Calculated properties

| Formula | Symmetry | Case | Method | Remark | Result | lab value |
|---|---|---|---|---|---|---|
| molybdenum dioxide | R3m, no. 160 | - | r²SCAN+U+rVV10 | - | DOS effective mass md* of the conduction band 3.6 m0; effective density of states at the conduction band edge at 300 K 1.7e+20 cm^-3; gap to the next-higher conduction band 3.12 eV; mh* 0.56 m0; hole DOS effective mass 0.65 m0; 300 K effective density of valence-band states NV 1.3e+19 cm^-3 | - |
| Ti₃CuAl₂ | P2/m, no. 10 | neutral Al vacancy (site 1 of 3), 24-atom cell | HSE | - | electronic density of states near the Fermi level (within about 0.4 eV) 0.746 states/eV per atom | - |
| In₃AsTe₃ | Cm, no. 8 | - | r²SCAN+rVV10 | - | slope of Eg versus pressure 109 meV/GPa; calculated bandgap volume deformation potential αV -3.59 eV; calculated derivative of the smallest direct gap with respect to ln V -3.59 eV; bulk modulus of elasticity 33.1 GPa | - |
| ScRh3 | P63/mmc | - | LDA | - | E_form -0.6 eV per atom | ScRh3 (Pm-3m): formation enthalpy -207 kJ/mol (by direct synthesis calorimetry) |
| YAu₁₁In | C2/m, no. 12 | - | r²SCAN | - | plasma frequency ωp 4.81 eV; RMS Fermi velocity 7.38 ×10⁵ m/s; ρλ 16.8 ×10⁻¹⁶ Ω m²; ħω_p,min 4.26 eV; maximum plasma frequency 5.21 eV; ρλ product along the best axis 14.6 ×10⁻¹⁶ Ω m² | - |
| Fm-3m SrS(100) on Pbca PdS2(001) | - | - | r²SCAN+rVV10 | - | work of separation per unit area 0.37 J m-2; shortest nearest-neighbour distance across the interface 3.12 Å; interface dipole (ID) -0.42 eV | - |
| Zr₃CSbN | P3̄m1, no. 164 | - | r²SCAN | metallic, and in good metals electrons carry most of the heat | bulk/shear modulus ratio 2.80; speed of longitudinal sound waves 5.80 km s⁻¹; transverse elastic wave velocity vt 2.85 km s⁻¹; mean acoustic wave velocity 3.20 km s⁻¹; characteristic Debye temperature Θ 379 K; amorphous limit of the lattice thermal conductivity 1.0 W/(m K) | - |
| Ba₂GaSn₆ | Fm3̄m, no. 225 | Si at the Ga position, 1 in 4 | PET-MAD-S 1.6 (machine-learned potential) | - | energy of substitution 1.1 eV | - |
| GeSbTe | P3m1, no. 156 | temperature: 900, bands: hse06, carriers: electrons, doping: 19 | perturbation theory (r²SCAN) | - | clamped-ion permittivity ε∞ used for AMSET transport calculations 42.2 | - |
| Nb4VS8 | P63/mmc | - | r²SCAN | - | elastic shear modulus 64.9 GPa; Young's modulus 156 GPa; Poisson's coefficient ν 0.20; ρ 4.76 g/cm³; bulk modulus of elasticity 84.6 GPa; A^U 0.21 | - |
| Ra₂AcOsO₆ | Fm3̄m, no. 225 | - | r²SCAN | - | electron occupation of the 2p subshell per oxygen atom 4.9; band center ε_2p − E_VBM of occupied O states -3.27 eV | - |
| ferrite (iron) | - | (310) slab | r²SCAN | - | surface energy γ 2.5 J m-2 | Fe (α (bcc), Im-3m): mean surface energy 2.2 J/m² |
| C22H8F8 | P-1 | F vacancy, site 2i at 0.49 0.99 0.35 | HSE | - | (−/0) level relative to the valence band maximum 1.71 eV; (−/0) level's depth below the conduction band minimum 1.72 eV | - |
| yttrium(III) selenide | Fddd, no. 70 | - | r²SCAN+rVV10 | - | mean atomic volume 29 Å³ per atom | - |
| V₂Mn₄Al₃C₃ | C2/c, no. 15 | - | r²SCAN | - | E_form -0.3 eV per atom | - |
| Suzuki phase Na₆CdCl₈ | - | antisite Na on the Cd sublattice | r²SCAN with HSE06 band edges | further charges may be stable | (−/0) level relative to the valence band maximum 1.80 eV; (−/0) level's depth below the conduction band minimum 3.80 eV | - |
| Zn₂Sc₂O₅ | R3m, no. 160 | - | r²SCAN | signs depend on the cell's orientation | e15 coefficient -0.02 C/m²; e22 coefficient 0.02 C/m²; e31 coefficient -0.09 C/m²; e33 coefficient 0.16 C/m² | - |
| CaY₂PtO₆ | P2₁/c, no. 14 | - | r²SCAN | - | E_form -2.8 eV per atom | - |
| RbNi(CN)₂Br | I4/mmm, no. 139 | - | r²SCAN | - | electron occupation of the 4p subshell per rubidium atom 6.0; band center ε_4p − E_VBM of occupied Rb states -10.54 eV; electron occupation of the 3d subshell per nickel atom 8.4; band center ε_3d − E_VBM of occupied Ni states -2.18 eV; electron occupation of the 2p subshell per carbon atom 2.5; band center ε_2p − E_VBM of occupied C states -4.64 eV | - |
| CaSc2O4 | Cmcm | electrons | r²SCAN + SOC | - | maximum PF/τ at 300 K 4.7 ×10¹⁰ W/(m K² s); maximum PF/τ at 600 K 13 ×10¹⁰ W/(m K² s); maximum PF/τ at 900 K 23 ×10¹⁰ W/(m K² s) | - |
| Na2SrLaF8 | I-4m2 | - | r²SCAN | - | net magnetic moment μ 0.1 μB per atom | - |
| Ba₂Pd₅Ag₅ | Pmmm, no. 47 | - | r²SCAN | - | E_form -0.4 eV per atom | - |
| Ca₂Au₄Ga₃Ge | P4̄m2, no. 115 | - | r²SCAN | - | unscreened free-carrier plasma energy ħω_p 5.18 eV; minimum Drude plasma frequency over polarization directions 2.74 eV; lowest plasmon energy 11.92 eV; plasmonic figure of merit −ε′/ε″ at 633 nm 0.96; αs (opaque sample) 29 %; daylight transmittance of a 10 nm film 32 % | - |
| WMo₂Te₂Se₄ | P3m1, no. 156 | - | r²SCAN + SOC | The undoped crystal's own electrons and holes change the coefficient by 10 μV/K or more up to 10¹⁹ per cm³ at 600 K and up to 10²⁰ at 900 K, and the second set's often at heavier doping and lower temperature too. Those values, of which some even have their sign reversed, hang on the gap, and on giving electrons and holes the same relaxation time. r2SCAN usually makes a gap too narrow. HSE06 gives these bands a gap of 0.69 eV | relaxation-time-normalized electrical conductivity of the undoped crystal at 300 K 6.8e-05 ×10¹⁸ per Ω m s; relaxation-time-normalized electrical conductivity of the undoped crystal at 600 K 0.037 ×10¹⁸ per Ω m s; relaxation-time-normalized electrical conductivity of the undoped crystal at 900 K 0.35 ×10¹⁸ per Ω m s | - |